Table 4. First ionisation energy of some elements
Element	IE (kJ/mol)
phosphorus	1012
manganese	717
argon	1521
polonium	812